According to DFT-r2SCAN, V12O29 [C2/m] has a magnetisation of 0.047 T and a spin polarisation at Fermi level of 93 %.
According to r2SCAN+rVV10, a (100) slab of TiAg2BaS4 [I222] has a surface ionization energy of 5.6 eV.
According to DFT-r2SCAN, a dilute Ga solute in MnGe [P213] (remark: it replaces Ge; with a chemical potential of 0.0 eV for the replaced atom) has a heat of solution from its element of -0.25 eV.
According to PBEsol+DMFT, neutral Hg_Ti in CdHg2Ti [P4/mmm] (32 atoms per supercell) has a largest lasting moment of a d shell in the paramagnet of 1.144 μB and a largest instantaneous moment of a d shell of 2.060 μB.
At the PBEsol+DMFT level, NaSr2Fe2N3 [C2/c] (-4.5% uniaxial strain along [100], other dimensions held) shows a largest lasting moment of a d shell in the paramagnet of 2.346 μB and a largest instantaneous moment of a d shell of 2.663 μB.
According to DFT-HSE06, FeTi3P6O24 [R3] has a sizes of the largest moments within atomic spheres (Fe) of 4.08 μB and a sizes of the largest moments within atomic spheres (O) of 0.29 μB.
According to DFT-r2SCAN, Zn3Rh2La [P6/mmm] has a unscreened plasma energy of free electrons of 4.57 eV, a least unscreened plasma energy over polarisations of 3.99 eV, a lowest plasmon of 6.33 eV, a plasmonic quality −ε1/ε2 at 633 nm of 0.42, a sunlight absorbed by an opaque piece of 38 % and a daylight through a 10 nm film of 29 %.
According to DFT-r2SCAN, Ga7Pd2Mg3 [C2/c] has a mean Bader basin volume (Mg) of 6.8 Å³, a mean Bader basin volume (Pd) of 24.0 Å³ and a mean Bader basin volume (Ga) of 20.4 Å³.
According to r2SCAN+DMFT at 600 K, paramagnetic, MgTi2O4 [R3m] (double counting: following, bands: r2scan, kelvin: 600) has a paramagnet's gap by DMFT of 0.0 eV, a paramagnet's largest lasting local moment along one axis by DMFT of 0.49 μB and a largest instantaneous local moment along one axis by DMFT of 1.34 μB.
According to DFT-r2SCAN, kaliochalcite (Cu2KH3S2O10) has an electron density of states mass of 25 m_e, an effective density of conduction states at 300 K of 3.1e+21 per cm³, a distance to the next conduction band of its spin of 3.49 eV, a hole mass of 8.3 m_e, a hole density of states mass of 7.9 m_e and an effective density of valence states at 300 K of 5.5e+20 per cm³.
At the r2SCAN+rVV10 level, α2-Ti3Al(0001) grown on cubic NaBr(100) (remark: this method failed a lab check: work of separation) shows a work of separation of 0.558 J/m².
At the r2SCAN+rVV10 shifted to the HSE06 gap level, CuAgCl4 [C2/c] shows a refractive index at long wavelengths of 2.64, an electronic permittivity of 6.97, a birefringence at long wavelengths of 1.747, a birefringence at 589 nm of 1.903 and an onset of direct absorption at 1 per μm of 1.60 eV.
According to r2SCAN+D3(BJ), K2TeO4 [I4/mmm] has a volume of 15 Å³ per atom. Experiment gives K2TeO4 (Pnma) a volume of 18.52 Å³/atom (diffraction).
According to DFT-PBEsol, CuNiRuTa [Pmmm] (biaxial ε_∥ = -2.4%, (001) plane) has a calculated band gap of 0.0 eV.
According to DFT-r2SCAN, CrGdPoO6 [P-31c] has an energy above hull of 140 meV/atom, a cohesive energy of 5.06 eV/atom, a density of 7.19 g/cm³ and a formation energy with spin-orbit coupling of -2.006 eV/atom.
According to DFT-r2SCAN, MoBaO4 [P2_1/m] has a shortest distance from Mo to another atom of 1.761 Å.